Simulation summary

At the PBEsol level, Zr2VC2N (P-3m1) (remark: without LO-TO splitting) shows a highest Γ-point phonon frequency of 656 cm^-1.
At the r²SCAN level, La2Zn4Ga3Ge (P-4m2) shows an average interband contribution to Im(ε) in the 800–2500 nm range of 39.
At the HISS+SOC level, Ag2Ga2STe3 (C2) (P = 4.5 GPa) shows a computed Eg of 2.0 eV.
At the WC level, Sr2CuO3 (Immm) shows a density of states within about 0.2 eV of the Fermi energy of 0.118 states/eV per atom.
According to PET-MAD-S 1.6 (machine-learned potential), V2CTe (P63/mmc) has a C44 of 69.33 GPa, a ν (Hill average) of 0.298, a polycrystalline longitudinal elastic wave velocity vl of 5.918 km s⁻¹, a polycrystalline shear wave velocity of 3.173 km s⁻¹ and a Debye temperature from elastic constants of 438.1 K.
At the r2SCAN+U level, RaY2NiO5 (Immm) shows a volume per atom of 14 Å3/atom.
At the r2SCAN+U level, K4Mn3F12 (I41/amd) shows an energy offset ΔE to the next same-spin valence band of 0.20 eV.
According to r²SCAN, Cr6NiRh5 (Immm) has a net magnetic moment μ of 0.0 μB/atom.
Measurements on CaZn2Ge2 (I4/mmm) find a volume of 19.23 Å³/atom (diffraction). At the MACE-MPA-0 (machine-learned potential) level, CaZn2Ge2 (C2/m) (remark: doubtful) shows a volume per atom of 20 Å3/atom.
At the r2SCAN+rVV10 level, C12H8O4 (C2/c) shows an E_above_hull of 182 meV atom⁻¹, a cohesion energy of 5.46 eV atom⁻¹ and a volumetric mass density of 1.65 g/cm³.
At the r²SCAN level, AgCu2PS4 (Pmn21) shows an elastic modulus c44 of 23.6 GPa, an elastic modulus c55 of 28.4 GPa and an elastic modulus c66 of 23.1 GPa.
According to r2SCAN+rVV10 with HSE06 band edges, ZrSiO4(100)/Te(10-10) has an Ev(film) - Ev(substrate) of -3.50 eV and an Ec(film) - Ec(substrate) of 2.58 eV.
At the r²SCAN level, Sc2RhIr (Fm-3m) shows an absorption cross section per unit volume of a small sphere in water from 400 to 700 nm of 24 μm²/μm³ and an absorption cross section per unit volume of a small sphere in water from 700 to 1350 nm of 4.2 μm²/μm³.
At the r2SCAN+rVV10 level, C4H4Br2O4 (P21/c) shows a mh* along b of 2.8 m_0, a hole eff. mass (c direction) of 4.1 m_0 and a mh* (⊥ bc plane) of 42 m_0.
At the HSE06 level, CsLiHgF6 (P3m1) (remark: doubtful: the average over energy may be far from the value at the Fermi level itself, and can even change the other way) shows a density of states within about 0.2 eV of the Fermi energy of 0.756 states/eV per atom.
According to r²SCAN, Ca5Ni2As (I4/mcm) has a spectral position of the reflectivity minimum of 470 nm and a reflectance at the dip minimum of 37 %.
Measurements on KSCN (Pbcm) find a density of 1.886 g/cm³ (orthorhombic). According to r2SCAN+rVV10, orthorhombic KSCN has a volumetric mass density of 2.00 g/cm³, a formation energy with respect to competing phases of 30 meV atom⁻¹ and a cohesion energy of 4.67 eV atom⁻¹.
At the r2SCAN with HSE06 band edges level, Ge_Sb in half-Heusler ScNiSb (at the defect's most favorable μ limit) shows a ΔEf(q = 0) with the Fermi energy at the VBM of 0.26 eV and a ΔEf(q = -1) with the Fermi energy at the VBM of 0.28 eV.
At the SevenNet-0 (machine-learned potential) level, NaBaAgVSe4 (I-4) shows a C44 of 7.68 GPa, a ν (Hill average) of 0.381, a polycrystalline longitudinal elastic wave velocity vl of 2.958 km s⁻¹, a polycrystalline shear wave velocity of 1.296 km s⁻¹ and a Debye temperature from elastic constants of 142.4 K.
At the r²SCAN level, Sc3BC3 (Cmcm) shows an imaginary part of the dielectric constant due to interband transitions at 0.5 eV of 8.2, an imaginary part of the dielectric constant due to interband transitions at 0.75 eV of 4.4, an imaginary part of the dielectric constant due to interband transitions at 1 eV of 5.3, an imaginary part of the dielectric constant due to interband transitions at 1.25 eV of 6.8, an imaginary part of the dielectric constant due to interband transitions at 1.5 eV of 15 and an imaginary part of the dielectric constant due to interband transitions at 2 eV of 9.8.
According to r²SCAN, Sc5AsS5 (C2/m) has an orbital-resolved DOS at EF for Sc 3d (eV⁻¹ per Sc atom) of 0.58, an orbital-resolved DOS at EF for As 4s (eV⁻¹ per As atom) of 0.002, an orbital-resolved DOS at EF for As 4p (eV⁻¹ per As atom) of 0.063 and an orbital-resolved DOS at EF for S 3p (eV⁻¹ per S atom) of 0.047.
At the r²SCAN level, Pu2H2TeSe (P-3m1) shows a formation energy per atom of -1.3 eV atom⁻¹.
According to r2SCAN+U, a randomly substituted solid solution of Zn(VxFe1−x)2O4 (x = 0.25) (Fd-3m) has an average sphere-integrated spin moment magnitude per Fe atom of 3.99 μ_B, an average sphere-integrated spin moment magnitude per V atom of 1.50 μ_B and an average sphere-integrated spin moment magnitude per O atom of 0.14 μ_B.
In the lab, TiO2 (rutile, P42/mnm) shows an electronic permittivity of 7.37 (weighted mean over directions). At the r2SCANh level, brookite TiO2 shows a clamped-ion dielectric permittivity ε(∞) of 5.88, a frequency of the softest optical mode at the Brillouin-zone center of 127 cm^-1 and a highest phonon frequency at Γ with the non-analytical term correction of 892 cm^-1.
At the r2SCAN+DMFT at 600 K level, BaCrN2 (Cmce) shows a relative DMFT spectral weight of the magnetic ions at the poorer gap edge (taken as 0 for no gap or a gap set by a wide band) of 0.00 %.
At the r²SCAN level, SrAl2B28 (P1) shows an E_above_hull of 4 meV atom⁻¹, a cohesion energy of 6.02 eV atom⁻¹ and a volumetric mass density of 2.93 g/cm³.
According to r²SCAN, La2Pt4Ge3Si (P-4m2) has a bare conduction-electron plasma energy Ep of 4.49 eV, a smallest principal Drude plasma energy ħω_p of 2.56 eV, a lowest plasmon energy of 13.21 eV, a plasmonic quality factor −ε1/ε2 at 633 nm of 0.16, a percentage of solar radiation absorbed by an opaque slab of 44 % and a luminous transmittance of a 10 nm thick film of 38 %.
According to r²SCAN, TaNb2Ga (P4/mmm) has a computed Eg of 0.0 eV.
According to r2SCAN+rVV10, the (11-21) surface of In2MoO6 (P321) has a surface energy of 1.1 J/m^2.
According to r²SCAN, TlPF6 (R-3) has an Eg (r2SCAN, no SOC) of 6.64 eV.
At the r2SCAN+rVV10 level, Na3CuSnSe4 (P21/c) shows a formation energy per atom of -0.9 eV atom⁻¹.
At the r2SCAN+U and HSE06 level, MgCrF5 (C2/c) shows a frequency ω of the strongest infrared-active mode of 607 cm^-1, an intensity of the strongest IR band of 669 km/mol, a total IR intensity of 2332 km/mol and a highest infrared-active longitudinal optical mode frequency of 760 cm^-1.